Simulation summary

When α-quartz GeO2 (P3121) is calculated with r2SCAN shifted to the HSE06 gap, the lowest photon energy with direct absorption coefficient α_dir ≥ 1 μm⁻¹ is 5.81 eV, the calculated onset–gap separation (E_onset − E_gap) is 0.34 eV, the lowest photon energy with direct absorption coefficient α_dir ≥ 10 μm⁻¹ is 6.16 eV, the α_dir(589 nm) is 0.00 per μm and the ideal PCE at 0.5 μm absorber thickness (direct transitions only) is 0.0 %.
When the (112) surface of Ba3AuO4 (I4/mmm) is calculated with r2SCAN+rVV10, the surface formation energy is 0.82 J/m^2.
We ran rev-vdW-DF2 on a Sc4Pd2Al(0001) slab (R-3m) (22.0 Å slab) (remark: doubtful: it includes the strain energy of another functional's geometry) and found that its surface formation energy is 1.06 J/m^2.
We ran r2SCAN on CuFeCr4Se8 (F-43m) (at 600 K) and found that its wavenumber below which modes carry 50% of the heat in a polycrystal with 100 nm grains is 55 cm-1 and its wavenumber below which modes carry 90% of the heat in a polycrystal with 100 nm grains is 114 cm-1.
We ran r2SCAN on ThNiGe (P4/nmm) (remark: the magnetic order is undecided) and found that its magnetization M is 0.11 μB per atom.
When a V7Ga(001) slab (I4/mmm) (2 V termination above 2 V and 2 V) is calculated with r2SCAN, the electron work function is 3.90 eV.
We ran r2SCAN on franklinite (ZnFe2O4) and found that its bulk modulus B0 is 185 GPa. When ZnFe2O4 (Fd-3m) is measured, the bulk modulus is 166 GPa (normal spinel, powder).
We ran HSE06 on the (100) surface of Pd3PtS4 (P42/m) (ending in half a plane of Pd over Pd and 2 S, from the bulk band edges) and found that its valence band maximum below the vacuum level is 5.85 eV.
When ordered Cs1.75K0.25TlMnBr2Cl4 (C2) is calculated with HSE06, the calculated bandgap is 0.80 eV.
When YSc5Pt6 (Cmmm) is calculated with r2SCAN, the density of states at the Fermi level is 0.54 per eV per atom.
When LaNiZn (C2/m) is calculated with r2SCAN, the ħω_p (intraband, unscreened) is 3.92 eV, the minimum unscreened plasma energy over polarizations is 2.88 eV, the lowest plasmon energy is 12.23 eV, the plasmonic FOM (−Re ε/Im ε) at 633 nm is 0.14, the opaque-surface solar absorptance α_sol is 40 % and the luminous transmittance T_lum for a 10 nm thin film is 24 %.
We ran SevenNet-l3i5 (machine-learned potential) on MgRh2AgB (P4/mmm) and found that its lowest optical-branch frequency at the BZ center (negative for an imaginary mode) is -61.06 cm-1.
When In on Cd's site in stannite Cu2CdSnS4 (I-42m) (in the growth that favours it most) is calculated with r2SCAN with HSE06 band edges, the defect formation energy at the valence band maximum (q = +1) is -0.35 eV and the defect formation energy at the valence band maximum (q = 0) is 0.71 eV.
When Mg2Al2S3Te2 (P-3m1) (-0.8% equibiaxial strain in (0001)) is calculated with optB86b-vdW, the energy relative to the unstrained structure is 1.126 meV per atom and the average of the two in-plane principal stresses (tension taken as positive) is -0.913 GPa.
We ran r2SCAN+U on Mg2VF6 (P4_2/mnm) and found that its avg. on-site spring constant k of Mg is 192 N/m, its avg. on-site spring constant k of V is 269 N/m and its avg. on-site spring constant k of F is 127 N/m.
When L21 Ni2VAl is calculated with r2SCAN, the avg. on-site spring constant k of Ni is 66 N/m, the avg. on-site spring constant k of V is 163 N/m and the avg. on-site spring constant k of Al is 163 N/m.
We ran r2SCAN on AuGaTe2 (P1) (remark: doubtful: it relaxed to a cell whose proportions differ from the given one's by over 8%) and found that its volume is 31.1 Å^3/atom.
We ran r2SCAN+rVV10 on In (101)/TiO2 (001) (anatase type) (remark: this method failed a lab check: a work of adhesion's change between two substrates) and found that its work of separation W_sep is 0.670 J/m^2, its work of adhesion (capped at twice the metal surface energy) is 0.675 J/m^2 and its equilibrium contact angle is 72.2 degrees.
When Na3YO3 (Pm-3m) is calculated with PBEsol, the lowest optical-branch frequency at the BZ center (negative for an imaginary mode) is 140.7 cm-1, the average ε∞ is 3.602, the average lattice thermal conductivity at 300 K is 11.55 W/(m·K), the mean phonon thermal conductivity κph at 300 K, excluding phonon-isotope scattering is 11.55 W/(m·K), the mean long-wavelength refractive index is 1.898 and the birefringence (ne − no) is 0.000.
We ran r2SCAN+rVV10 with HSE06 band edges on an InGaO3 (0001)/trigonal GeO2 (10-10) stack and found that its VBO (InGaO3 − GeO2) is 0.38 eV and its CBO (InGaO3 − GeO2) is -1.76 eV.
When BaTiTeO6 (P-31c) is calculated with r2SCAN, the ρ_calc is 4.99 g/cc, the decomposition energy ΔEd (compound minus competing phases) is -47 meV per atom and the cohesive energy is 5.34 eV per atom.
When Zr6IrCu5 (Cmmm) is calculated with r2SCAN, the volume is 17.4 Å^3/atom.
We ran r2SCAN with HSE06 band edges on Sn_{Bi} in SrBiO2Br (Cmcm) (Δμ at the growth limit of lowest defect ΔHf) and found that its energy of defect formation with the Fermi level at the gap centre is 0.98 eV.
We ran r2SCAN with HSE06's shift on non-crystalline Al-Mg-B-O-N (cation ratio Al:Mg:B = 61:23:16, N/(N+O) = 0.47) (remark: a learned potential made the glass) and found that its calculated Tauc bandgap Eg is 4.33 eV and its real part of the refractive index at 633 nm is 1.845.
When RbIn2CrF6 (Pnnm) is calculated with r2SCAN+U, the Cr 3d orbital occupancy per atom is 3.9, the VBM-referenced center of mass of the occupied Cr 3d partial DOS is -2.87 eV, the F 2p orbital occupancy per atom is 5.6 and the VBM-referenced center of mass of the occupied F 2p partial DOS is -4.40 eV.
When AgThNTe (P4/nmm) is calculated with r2SCANh, the calculated minimum vertical gap between the valence and conduction bands is 2.19 eV, the ρ_calc is 9.03 g/cc and the decomposition energy ΔEd (compound minus competing phases) is -7 meV per atom.
When Y2NiPd3Al4 (P-4m2) is calculated with r2SCAN, the Al 3p orbital occupancy per atom is 2.3 and the mean energy of the filled aluminum 3p states measured from the Fermi level is -2.89 eV.
When the (101) surface of CaSc4Rh5 (P4/mmm) (ending in half a plane of CaRh over ScRh) is calculated with r2SCAN, the surface formation energy is 1.99 J/m^2.
We ran r2SCAN+rVV10 on SnN2Se2 (C2/m) and found that its N–N nearest-neighbor distance is 1.09 Å and its shortest Sn–Se distance is 2.71 Å.
When Ba2AuF6 (Cmce) is calculated with r2SCAN, the mean Ba Bader volume is 24.1 Å³, the mean Au Bader volume is 19.6 Å³ and the mean F Bader volume is 14.1 Å³.
We ran EAM (force field) on MoCu2 (Fd-3m) and found that its volume is 13.5 Å^3/atom.
When BaCaEuSb2 (Cmc2_1) is calculated with HSE06, the calculated bandgap is 0.37 eV.